Calculated properties

Task: estimate the PBE+D3(BJ) result for TeSeO₆ (space group C2, No. 5).
Answer: avg. distance from Te to its 6 NNs 1.972 angstrom and avg. distance from Se to its 6 NNs 1.844 angstrom

When Sr(ClO4)2 (phase not stated) is measured, the formation enthalpy is -0.71861 eV/atom (298 K).
Task: estimate the r2SCAN+rVV10 result for Sr(ClO4)2 (space group C2/c).
Answer: E_f -0.8 eV/atom

Task: estimate the DFT-r2SCAN result for alpha-lead(II) orthovanadate (space group C2, No. 5).
Answer: total magnetic moment per atom 0.0 μB/atom

Task: estimate the DFT-PBEsol result for LiPt₂In (space group P4/mmm, No. 123).
Answer: volumetric mass density 13.94 g/cm3 and D(E_F) 0.29 per eV per atom

Task: estimate the r2SCAN+rVV10 result for Ca₂In₂S₅ (space group P3̄m1, No. 164).
Answer: volumetric mass density 3.48 g/cm3, E_compound − E_competing phases 40 meV atom⁻¹ and cohesion energy 4.28 eV/atom

Task: estimate the DFT-HSE06 result for NaAlS₂ (space group R3̄m, No. 166).
Answer: total magnetic moment per atom 0.0 μB/atom

Experiment gives In2Te3 (F-43m) a smallest direct gap of 1.14 eV (298 K). Experiment gives In2Te3 (α, sphalerite, F-43m) a density of 5.79 g/cm³.
Q: What does DFT-HSE06 give for In2Te3 (space group Cc)?
A: The calculated lowest direct bandgap is 1.35 eV and the volumetric mass density is 5.45 g/cm3.

Q: What does PET-OMAD-S (machine-learned potential) give for chalcopyrite CuTlTe₂?
A: The minimum optical phonon frequency ω_min at the Γ point (imaginary modes negative) is 38.08 cm⁻¹.

Task: estimate the r2SCAN+rVV10 result for ZrNbTe₄ (space group C2/m, No. 12).
Answer: volume per atom 29 Å^3/atom

Task: estimate the SevenNet-l3i5+D3(BJ) (machine-learned potential) result for a 2D form of In₆Se₅S (space group Cm, No. 8) (2 layers).
Answer: cleaving energy 0.3 J/m^2

Q: What does r2SCAN+rVV10 give for RbAlSb₂ (space group Cm, No. 8)?
A: The volumetric mass density is 4.06 g/cm3, the E_compound − E_competing phases is 31 meV atom⁻¹ and the cohesion energy is 2.93 eV/atom.

Q: What does DFT-PBEsol give for GaAl₂P₂Sb (space group P3m1, No. 156)?
A: The G_Hill is 40.06 GPa, the Hill Young's modulus E_H is 101.5 GPa, the elastic stiffness c11 is 134.7 GPa, the elastic stiffness c12 is 45.94 GPa, the elastic stiffness c13 is 37.28 GPa and the elastic stiffness c33 is 143.2 GPa.

Task: estimate the DD-r2SCANH with spin-orbit coupling result for Cs₂KAs (space group P6₃/mmc, No. 194).
Answer: DD-r2SCANH minimum direct gap minus fundamental gap 0.13 eV

Task: estimate the DFT (LDA) result for InAl₂PAs₂ (space group I4̄m2, No. 119) (remark: without LO-TO splitting).
Answer: top zone-centre optical mode 406 cm⁻¹

Experimentally, ZnF2 (P42/mnm) has a volume of 11.56 Å³/atom (293 K, diffraction).
Task: estimate the DFT-r2SCAN result for ZnF₂ (zinc(II) fluoride) (space group Fd3̄m, No. 227).
Answer: volume per atom 28 Å^3/atom

Q: What does PBE+D3 give for SbBr₂Cl (space group Cc, No. 9)?
A: The total magnetic moment per atom is 0.0 μB/atom.

Task: estimate the G0W0 from r2SCAN, before the exciton result for K3PdF5 (space group Pnma).
Answer: calculated G0W0 band gap without excitonic effects 5.47 eV

Task: estimate the DFT-PBEsol result for delta-titanium(II) hydride (space group Fm3̄m, No. 225) (at 3 GPa).
Answer: D(E) averaged from about 0.2 eV below to about 0.2 eV above E_F 0.553 states/eV per atom, mean magnitude of the group velocity on the Fermi surface 1.969 10⁵ m/s, elastic stiffness c11 135.4 GPa, elastic stiffness c12 176.9 GPa and elastic stiffness c44 -16.58 GPa

Task: estimate the DFT-r2SCAN result for MnSiN₂ (manganese silicon nitride) (space group Pna2₁, No. 33).
Answer: largest altermagnetic band splitting 0.15 eV, mean altermagnetic band splitting 0.024 eV and altermagnetic (AM) stabilisation energy ΔE = min(E_non-AM) − min(E_AM) 34.3 meV per magnetic atom

Task: estimate the DFT-PBEsol result for zinc-blende magnesium selenide.
Answer: volume per atom 26 Å^3/atom

Task: estimate the PET-OMat-S+D3(BJ) (machine-learned potential) result for a sheet of HfSnS2Se2 (space group Pm) (1 layer).
Answer: cleaving energy 0.3 J/m^2

Task: estimate the r2SCAN+rVV10 result for Fe₂VS₄ (space group Pc, No. 7).
Answer: maximum local moment m_max 3.43 μB, magnetisation μ_0M 0.00 T and min(E_non-FM) − E_FM -215 meV per magnetic atom

Experiment gives NiSi (orthorhombic, Pnma) a density of 5.97 g/cm³ (calculated from X-ray lattice constants).
Q: What does DFT-PBE give for B20 NiSi (space group P213)?
A: The volumetric mass density is 6.25 g/cm3, the E_compound − E_competing phases is 101 meV atom⁻¹, the cohesion energy is 5.06 eV/atom and the D(E_F) is 0.33 per eV per atom.

Task: estimate the DFT-HSE06 result for LiAuTe (space group Cmcm).
Answer: high-frequency dielectric constant 6.06, minimum optical phonon frequency at q = 0 -12 cm⁻¹ and highest zone-centre vibrational frequency including the LO shift 365 cm⁻¹

Task: estimate the vdW-DF-cx result for Sc₃TeI₇ (space group P3m1, No. 156).
Answer: volumetric mass density 4.95 g/cm3 and E_compound − E_competing phases 12 meV atom⁻¹

Q: What does DFT-r2SCAN give for scheelite-type sodium technetate(VII)?
A: The total magnetic moment per atom is 0.0 μB/atom.

Q: What does DFT-PBEsol give for aurostibite (gold diantimonide) (at 4 GPa) (remark: without LO-TO splitting)?
A: The top zone-centre optical mode is 176 cm⁻¹.

Q: What does WC give for TiAl₃ (titanium trialuminide) (space group Cmmm, No. 65)?
A: The volume per atom is 16 Å^3/atom.

Q: What does DFT-r2SCAN give for K₂Hf(AsO₄)₂ (space group P3̄, No. 147)?
A: The maximum directional lattice thermal conductivity at 300 K from the Boltzmann transport equation with r2SCAN is 2.11 W/m·K, the MFP below which phonons contribute 50% of κ_lat at 300 K (r²SCAN, BTE) is 31.8 nm, the r2SCAN-BTE orientationally averaged lattice thermal conductivity at 300 K in the isotopically pure limit is 1.87 W/m·K and the 4-phonon to total scattering rate ratio for heat-carrying modes (phonon BTE, r2SCAN, 300 K) is 18 %.

Task: estimate the r2SCAN+rVV10 result for Ta2Si2CN4 (space group P-3m1).
Answer: volumetric mass density 8.38 g/cm3, E_compound − E_competing phases 150 meV atom⁻¹, cohesion energy 6.99 eV/atom and D(E_F) 0.15 per eV per atom

Task: estimate the DFT-HSE06 result for ScCrO3 (space group R3c).
Answer: calculated lowest direct bandgap 4.63 eV

Task: estimate the r2SCAN+rVV10 result for Cs₃LaI₄Br₂ (space group P4₂/m, No. 84).
Answer: volumetric mass density 4.34 g/cm3, E_compound − E_competing phases 18 meV atom⁻¹ and cohesion energy 3.44 eV/atom